DFT results

PET-OMAD-S (machine-learned potential) predicts that rock-salt LaAs [Fm$\bar{3}$m] has a mean coefficient of linear thermal expansion at T = 300 K of 12.28 ppm/°C, a Grüneisen coefficient at a temperature of 300 K of 1.974, a C$_{P}$(T = 300 K) of 49.90 J/(mol K) and an entropy S at T = 298.15 K of 90.16 J/(mol K). DFT (PBEsol) gives Zr$_{2}$SiGeO$_{8}$ [I$\bar{4}$] a mean coefficient of linear thermal expansion at T = 300 K of 4.438 ppm/°C, a Grüneisen coefficient at a temperature of 300 K of 1.075, a C$_{P}$(T = 300 K) of 209.3 J/(mol K) and an entropy S at T = 298.15 K of 176.0 J/(mol K). In the lab, LaP (Fm-3m) shows a heat capacity of 44.36 J/(mol K) (single crystal, 300 K, relaxation calorimetry). r2SCAN meta-GGA predicts that B1 LaP has a mean coefficient of linear thermal expansion at T = 300 K of 9.298 ppm/°C, a Grüneisen coefficient at a temperature of 300 K of 1.520, a C$_{P}$(T = 300 K) of 47.66 J/(mol K) and an entropy S at T = 298.15 K of 67.30 J/(mol K). DFT (PBEsol) gives rock-salt ZrP a mean coefficient of linear thermal expansion at T = 300 K of 8.429 ppm/°C, a Grüneisen coefficient at a temperature of 300 K of 1.791, a C$_{P}$(T = 300 K) of 45.60 J/(mol K) and an entropy S at T = 298.15 K of 53.20 J/(mol K). PET-OMAD-S (machine-learned potential) predicts that CrTa [Pm$\bar{3}$m] has a mean coefficient of linear thermal expansion at T = 300 K of 8.148 ppm/°C, a Grüneisen coefficient at a temperature of 300 K of 1.899, a C$_{P}$(T = 300 K) of 47.12 J/(mol K) and an entropy S at T = 298.15 K of 61.72 J/(mol K). DFT (PBEsol) gives RuIrGa2 [P4/mmm] a mean coefficient of linear thermal expansion at T = 300 K of 9.944 ppm/°C, a Grüneisen coefficient at a temperature of 300 K of 2.441, a C$_{P}$(T = 300 K) of 97.36 J/(mol K) and an entropy S at T = 298.15 K of 133.20 J/(mol K). DFT (PBEsol) gives HgF2 [Fm-3m] a mean coefficient of linear thermal expansion at T = 300 K of 23.10 ppm/°C, a C$_{P}$(T = 300 K) of 73.11 J/(mol K) and an entropy S at T = 298.15 K of 102.18 J/(mol K). In the lab, Y (P63/mmc) shows a linear thermal expansion coefficient of 10.8 10⁻⁶/K (mean coefficient) and a Grüneisen parameter of 1 (295 K, from tabulated expansion). In the lab, Y (SOL-A, P63/mmc) shows a standard entropy of 10.62 cal/(mol K) (298 K). In the lab, Y (phase not stated) shows a heat capacity of 26.5 J/(mol K) (298 K, column labelled Cv in source). PET-OMAD-S (machine-learned potential) predicts that fcc Y [Fm-3m] has a mean coefficient of linear thermal expansion at T = 300 K of 12.27 ppm/°C, a Grüneisen coefficient at a temperature of 300 K of 1.022, a C$_{P}$(T = 300 K) of 24.72 J/(mol K) and an entropy S at T = 298.15 K of 44.29 J/(mol K). When TiN (Fm-3m) is measured, the linear thermal expansion coefficient is 9 10⁻⁶/K (298 to 1673 K), the heat capacity is 37.07 J/(mol K) (rock-salt, 298 K) and the standard entropy is 30.263 J/(mol K) (298 K). r2SCAN meta-GGA gives TiN a mean coefficient of linear thermal expansion at T = 300 K of 6.569 ppm/°C, a Grüneisen coefficient at a temperature of 300 K of 1.801, a C$_{P}$(T = 300 K) of 37.50 J/(mol K) and an entropy S at T = 298.15 K of 29.94 J/(mol K). PET-OMAD-S (machine-learned potential) predicts that ZrGeO$_{4}$ [I4$_{1}$/a] has a mean coefficient of linear thermal expansion at T = 300 K of 4.936 ppm/°C, a Grüneisen coefficient at a temperature of 300 K of 1.099, a C$_{P}$(T = 300 K) of 109.50 J/(mol K) and an entropy S at T = 298.15 K of 97.20 J/(mol K). When ZnSe (F-43m) is measured, the linear thermal expansion coefficient is 7 10⁻⁶/K (300 K), the Grüneisen parameter is 0.75 (high-temperature value, thermal expansion), the heat capacity is 49 J/(mol K) (polycrystal, CVD) and the standard entropy is 16.8 cal/(mol K) (298 K). DFT (PBEsol) predicts that zinc-blende ZnSe [F-43m] has a mean coefficient of linear thermal expansion at T = 300 K of 6.971 ppm/°C, a Grüneisen coefficient at a temperature of 300 K of 0.783, a C$_{P}$(T = 300 K) of 47.50 J/(mol K) and an entropy S at T = 298.15 K of 72.46 J/(mol K). When CsI (Pm-3m) at ambient pressure is measured, the linear thermal expansion coefficient is 50 10⁻⁶/K (298 to 323 K), the Grüneisen parameter is 2 (expansion), the heat capacity is 52 J/(mol K) (300 K) and the standard entropy is 123.05 J/(mol K) (298.15 K). DFT-LDA gives CsCl-type CsI [Pm-3m] (at 0.5 GPa) a mean coefficient of linear thermal expansion at T = 300 K of 32.73 ppm/°C, a Grüneisen coefficient at a temperature of 300 K of 1.948, a C$_{P}$(T = 300 K) of 52.36 J/(mol K) and an entropy S at T = 298.15 K of 114.72 J/(mol K).